First-principles data

r2SCAN meta-GGA run on orthorhombic SrMg₂CrN₄ (Pmn2₁), 300 K finished: lattice thermal conductivity κL of an individual 100 nm crystallite along the a axis = 5.3 W m⁻¹ K⁻¹, b-axis κph within one 100 nm crystallite = 2.9 W m⁻¹ K⁻¹, κL along c in a single 100 nm grain = 4.3 W m⁻¹ K⁻¹
r2SCAN+rVV10 run on rhombohedral Gd₂SBr₂ (R3̄m) finished: volume per atom = 27 Å³ per atom
HSE06 hybrid DFT run on tetragonal ZrTiNi₂Ge₄ (P4mm) finished: volume per atom = 15 Å³ per atom
vdW-DF-C09 run on orthorhombic Au₉CuAg₂ (Cmmm), at p = 8 GPa finished: near-Fermi-level density of states (DOS, window half-width ≈ 0.4 eV) = 0.258 states/eV per atom
r2SCAN+rVV10 run on Pm-3m TbZn(111) on Fddd TiSi2(010) finished: ideal work of separation (W_sep) = 3.48 J m⁻², closest atomic contact across the interface = 2.83 Å, work function of the film minus that of the substrate = -2.15 eV
r2SCAN+U run on monoclinic RbFeO₂ (Cc) finished: volume per atom = 17 Å³ per atom [measured: RbFeO2 (Pbca): volume 16.86 Å³/atom (298 K, diffraction)]
r2SCAN meta-GGA run on Th2Cd3Sn3 (Pmmm) finished: intraband plasma frequency = 4.97 eV, square root of the mean-square Fermi velocity = 6.85 ×10⁵ m/s, resistivity–mean free path product (ρλ) = 14.8 ×10⁻¹⁶ Ω m², ωp,min = 4.73 eV, largest principal value of ωp = 5.23 eV, ρλ along the most favorable axis = 13.4 ×10⁻¹⁶ Ω m²
r2SCAN+rVV10 run on Ia-3 Y2O3(110) on P63/mmc InSe(0001) finished: ideal work of separation (W_sep) = 0.371 J m⁻², closest atomic contact across the interface = 2.84 Å, interface dipole Δ = -0.352 eV
r2SCAN meta-GGA run on scheelite-type CaMoO₄ (I4₁/a), biaxially strained by -0.5% in the (110) plane finished: lowest q = 0 optical phonon frequency ν_opt (minus sign if imaginary) = 114.2 cm-1
r2SCAN+rVV10 with HSE06 band edges run on rhombohedral ordered Mg₀.₅Zn₀.₅Se (R3m), point defect N_Se, 3a site at (0, 0, 0.62) (remark: further charges may be stable) finished: number of unpaired electrons in the 0 charge state = 1, number of unpaired electrons in the -1 charge state = 0.00
r2SCAN + spin-orbit coupling run on cubic CoNiZnAl (F4̄3m) finished: mL(Co) with spins along the c direction = 0.039 μ_B, mL(Ni) with spins along the c direction = 0.004 μ_B, orbital moment per Co atom (M ∥ a) = 0.044 μ_B, orbital moment per Ni atom (M ∥ a) = -0.002 μ_B
r2SCAN meta-GGA run on tetragonal SrAu₅Ga (I4̄m2) finished: worst-axis ρ0λ = 21.3 ×10⁻¹⁶ Ω m²